Task: estimate the r2SCAN+rVV10 result for Cs₃Pb₂MgBr₉ (P-3m1, #164).
Answer: energy above hull 31 meV/atom, cohesive energy 3.18 eV/atom, density 4.67 g/cm³ and formation energy with spin-orbit coupling -1.561 eV/atom

Task: estimate the PET-OMAD-S (machine-learned potential) result for SrScIn (P4/nmm, #129).
Answer: bulk modulus 34 GPa

Q: What does r²SCAN give for YIrAs (I4₁md, #109)?
A: The unscreened plasma energy of free electrons is 3.37 eV, the least unscreened plasma energy over polarisations is 2.26 eV, the lowest plasmon is 15.20 eV, the sunlight absorbed by an opaque piece is 50 %, the daylight through a 10 nm film is 28 % and the width of hyperbolic range is 0.00 eV.

Q: What does AM05 give for Mn₅W (C2/m, #12)?
A: The density of states within about 0.2 eV of the Fermi level is 1.384 states/eV per atom, the spin polarisation near the Fermi level is 40.01 % and the largest spin moment on one atom is 1.698 μB.

Q: What does r2SCAN+rVV10 give for a SrS(100) [Fm-3m]/Ga₂AsP(100) [P-4m2] [zincblende (110)] junction?
A: The work of separation is 0.410 J/m², the shortest distance across is 2.41 Å and the interface dipole is -1.59 eV.

Q: What does GGA-PBEsol give for Na₃AuI₂ (I4/mmm, #139)?
A: The elastic constant C13 is 6.66 GPa, the elastic constant C33 is 39.34 GPa, the elastic constant C44 is 5.39 GPa, the Poisson's ratio (Hill average) is 0.289, the longitudinal speed of sound in a polycrystal is 2.515 km/s and the transverse speed of sound in a polycrystal is 1.369 km/s.

Q: What does r2SCAN+rVV10 give for a Sr₃P₄(100) [Fdd2]/GeTe(11-20) [R3m] junction?
A: The shortest distance across is 2.40 Å.

Task: estimate the r2SCAN+D3(BJ) result for a neutral Se vacancy (site 1 of 7) in TiPt4S3Se7 (P3m1) (45-atom cell) (remark: doubtful: the average over energy may be far from the value at the Fermi level itself, and can even change the other way).
Answer: density of states within about 0.4 eV of the Fermi level 0.247 states/eV per atom

Q: What does BEEF-vdW give for KNaCd2Sb2 (P-3m1) (remark: doubtful: it includes the strain energy of another functional's geometry)?
A: The formation energy is -0.34 eV per atom.

Task: estimate the r2SCAN+rVV10 result for LaIn₂Sb₂ (Cmcm, #63).
Answer: states at the Fermi level per eV per atom of its element (La 5d) 0.24, states at the Fermi level per eV per atom of its element (La 4f) 0.053, states at the Fermi level per eV per atom of its element (In 5s) 0.086, states at the Fermi level per eV per atom of its element (In 5p) 0.22, states at the Fermi level per eV per atom of its element (Sb 5s) 0.020 and states at the Fermi level per eV per atom of its element (Sb 5p) 0.21

Q: What does r²SCAN give for the La₂NiAl₄Ge₂(001) surface (I4/mmm, #139) (La-terminated, with Ge beneath)?
A: The work function is 2.06 eV.

Task: estimate the DD-r2SCANH result for forsterite (Mg₂SiO₄) (Pnma, #62).
Answer: excess of the least direct gap over the band gap by DD-r2SCANH 0.00 eV

Q: What does r2SCAN+rVV10 shifted to the HSE06 gap give for Rb6BaI8 (Fm-3m)?
A: The onset of direct absorption at 10 per μm is 5.59 eV, the direct absorption at 589 nm is 0.00 per μm and the efficiency of an ideal solar cell 0.5 μm thick by direct absorption is 0.0 %.

Task: estimate the r²SCAN result for LiCu₂Sn (Fm-3m, #225).
Answer: magnetic moment 0.00 μB per atom

Task: estimate the r2SCAN+rVV10 shifted to the HSE06 gap result for Tl₂PdBrCl₃ (Amm2, #38).
Answer: calculated onset above band gap 1.78 eV, onset of direct absorption at 10 per μm 4.08 eV, direct absorption at 589 nm 0.00 per μm and efficiency of an ideal solar cell 0.5 μm thick by direct absorption 2.6 %

Q: What does HSE give for beta-MoGe₂ (I4/mmm, #139) (+0.8% strain applied along the [001] axis)?
A: The volume is 14.9 Å³ per atom.
Experimentally, unstrained MoGe2 (Pnma) has a volume of 15.65 Å³/atom (diffraction).

Task: estimate the HSE result for In₂Al₄PSb₅ (Cm, #8).
Answer: shortest distance from P to its first shell of neighbours 2.393 Å and longest distance from P to its first shell of neighbours 2.615 Å

Q: What does r²SCAN give for Sr₂Pt₃GeSi₄ (P-4m2, #115)?
A: The quadrupole coupling size (Ge) is 72.0 MHz and the highest NQR line (Ge) is 12.0 MHz.

Task: estimate the r²SCAN result for rhombohedral LaGaO₃ (R-3c, #167).
Answer: static dielectric constant 30.8
In experiments on LaGaO3 (Pnma), the static permittivity is 26 (low-frequency dielectric measurement).

Task: estimate the r2SCAN+rVV10 result for CsYZnSe₃ (Cmcm, #63).
Answer: shear modulus 19.2 GPa, Young's modulus 47.2 GPa, Poisson ratio 0.23, density 4.90 g/cm³, hydrostatic bulk modulus 27.7 GPa and universal anisotropy index 1.1
Measurements on it find a density of 4.864 g/cm³ (orthorhombic, 153 K, calculated from lattice parameters, X-ray).

Q: What does r²SCAN give for Ra₂YAsO₆ (Fm-3m, #225) (remark: doubtful)?
A: The hole mass (harmonic mean over directions) is 1.805 m_e.

Q: What does WC give for a neutral Pd vacancy defect in BaIr₂PdGa₄ (R-3m, #166) (32-atom host supercell, chemical potentials taken from the elemental phases) (remark: doubtful: it includes the strain energy of another functional's geometry)?
A: The formation energy is 1.01 eV.

Q: What does MS-B86bl give for a neutral Pb-on-Te antisite in Pb2STe (R-3m) (32-atom cell) (remark: doubtful: the moment doesn't fit the electron count, so bands are partly filled on this k-mesh)?
A: The net spin moment of the cell is 1.781 μB and the largest spin moment on one atom is 0.298 μB.

Task: estimate the r2SCAN+rVV10 result for MgCo2AsP (Fmm2) (Fmm2 order) (remark: doubtful: it includes the strain energy of another functional's geometry).
Answer: formation energy -0.40 eV per atom

Q: What does r²SCAN give for TaVRhIr (I-4m2, #119)?
A: The quadrupole coupling size (V) is 0.474 MHz, the highest NQR line (V) is 0.093 MHz, the field gradient Vzz (Rh) is 3.05 ×10²¹ V/m² and the field gradient's asymmetry (Rh) is 0.06.

Task: estimate the HSE06 + spin-orbit coupling result for the In₀.₁₈₇₅Ga₀.₈₁₂₅As/In₀.₄₃₇₅Ga₀.₅₆₂₅As₀.₈₇₅P₀.₁₂₅ heterojunction on GaAs(001).
Answer: electron barrier from the first layer into the second -0.0886 eV, hole barrier from the first layer into the second -0.0244 eV, calculated first layer's gap 1.03 eV and calculated second layer's gap 0.922 eV

Task: estimate the HSE result for Ni2AuCuSn4 (P-31m).
Answer: density of states within about 0.4 eV of the Fermi level 0.330 states/eV per atom

Q: What does r2SCAN+rVV10 give for Na₂ScBr₅ (Cmcm, #63)?
A: The hole mass (along c) is 1.1 m_e, the hole mass (along b) is 2.4 m_e and the hole mass (along a) is 15 m_e.

Task: estimate the r²SCAN result for a neutral In vacancy defect in Ti₃Ir₂In₃ (P-62m, #189) (In-rich limit).
Answer: formation energy 1.98 eV

Task: estimate the r²SCAN result for Ca₃Cu₂Si₄O₁₄ (C2/c, #15) (remark: elastically unstable).
Answer: elastic constant (C44) -2.7 GPa, elastic constant (C55) 45.6 GPa, elastic constant (C66) 16.6 GPa, elastic constant (C15) -22.4 GPa, elastic constant (C25) 15.4 GPa and elastic constant (C35) -5.0 GPa

Q: What does r²SCAN give for V4CrMn3 (P4/mmm)?
A: The calculated band gap is 0.00 eV.

Q: What does r²SCAN give for Gd₃Mg₃TlIn₂ (P-62m, #189)?
A: The sizes of spin moments (with spin-orbit coupling, Gd) is 7.18 μB.